First-principles data

[DFT (r2SCAN)] hexagonal PrP3O9·3H2O [P-6]: elastic constant C11 = 66.8 GPa, elastic constant C12 = 8.2 GPa, elastic constant C13 = 41.0 GPa, elastic constant C33 = 150 GPa, elastic constant C44 = 15.1 GPa
[DFT (r2SCAN)] (1 0 1) tetragonal Ti2Ni2GaSb surface [I-42d], outermost layer TiSb, subsurface Ni and TiGa and, on the other side, outermost layer Ni, subsurface TiSb, Ni and TiGa: average surface energy = 2.01 J m-2, height of occupied surface states above the valence-band maximum (VBM) = 0.30 eV, mean direction-averaged surface stress (tensile positive) = 1.8 N/m
[r2SCAN+rVV10 with HSE06 band edges] triclinic AgP15 [P-1], missing Ag atom (VAg): (0/-) CTL above the VBM = 0.12 eV, (0/-) CTL below the CBM = 1.52 eV
[hybrid DFT (HSE06)] cubic CuGaCl4 [P-43n]: atomic volume = 35.0 A^3/atom; vs observed: CuGaCl4 (P-42c): volume = 24.90 Å³/atom (288 K, diffraction)
[DFT (r2SCAN)] monoclinic Ca4Ni3C5 [C2/m]: bulk modulus B = 87 GPa
[r2SCAN+rVV10] orthorhombic Al3Te3I [Pnma]: phonon free energy Fph(50 K) = 30 meV/atom, phonon free energy Fph(100 K) = 24 meV/atom, phonon free energy Fph(200 K) = 0.0 meV/atom, phonon free energy Fph(298 K) = -34 meV/atom, phonon free energy Fph(600 K) = -181 meV/atom, phonon free energy Fph(1000 K) = -436 meV/atom
[DFT (r2SCAN)] spinel ZnCr2S4 [Fd-3m]: μ_Cr = 2.77 μB, μ_S = -0.06 μB
[DFT (r2SCAN)] orthorhombic VMo5Rh6 [Immm]: electronic density of states at the Fermi level N(EF) = 0.60 per eV per atom
[DFT (r2SCAN)] Ni6AgAl [P4/mmm]: slope of ln(magnetic moment) vs. ln(volume) = 1.10, bulk modulus (K) = 188 GPa
[DFT (r2SCAN)] PtSb2 [Pnnm]: absorption cross section per unit volume of a small sphere in water from 400 to 700 nm = 7.9 μm²/μm³, absorption cross section per unit volume of a small sphere in water from 700 to 1350 nm = 2.4 μm²/μm³
[DFT (r2SCAN)] tetragonal La4Ga2O [I4/mmm]: E_form = -1.23 eV/atom
[DFT (r2SCAN)] rhombohedral Mg4Ni5Sn6 [R3m]: rigidity modulus = 43.4 GPa, Young's modulus E = 112 GPa, Poisson coefficient = 0.29, crystal density = 6.49 g cm⁻³, bulk modulus (K) = 88.9 GPa, universal anisotropy = 0.04
[PET-OMAD-S (machine-learned potential)] monoclinic Cu2AgC3N3S3 [Cm]: transverse acoustic velocity vT in polycrystalline form = 1.963 km s⁻¹, Debye temperature (elastic) = 251.2 K
[r2SCAN+rVV10] orthorhombic FrCe2CuSe4 [Cmcm]: atomic volume = 29.7 A^3/atom
[r2SCAN + spin-orbit coupling] HgZn3O4 [Pmn21] (remark: The undoped crystal's own electrons and holes change the coefficient by 10 μV/K or more up to 10¹⁹ per cm³ at 300 K, up to 10²⁰ at 600 K and up to 10²⁰ at 900 K, and the second set's often at heavier doping and lower temperature too. Those values, of which some even have their sign reversed, hang on the gap, and on giving electrons and holes the same relaxation time. r2SCAN usually makes a gap too narrow. HSE06 gives these bands a gap of 1.22 eV): intrinsic carrier density at room temperature = 6.9e+17 cm^-3, intrinsic carrier density at 600 K = 5.8e+18 cm^-3, intrinsic carrier density at 900 K = 1.8e+19 cm^-3
[r2SCAN+rVV10] monoclinic AgGa2Te3I [Cm]: electron effective mass for density of states calculations = 0.69 m₀, electron effective density of states (Nc) at room temperature = 1.4e+19 cm^-3, gap to the next-higher conduction band = 0.24 eV, valence-band hole effective mass = 0.56 m₀, valence band DOS mass = 1.9 m₀, valence-band effective DOS at room temperature = 6.3e+19 cm^-3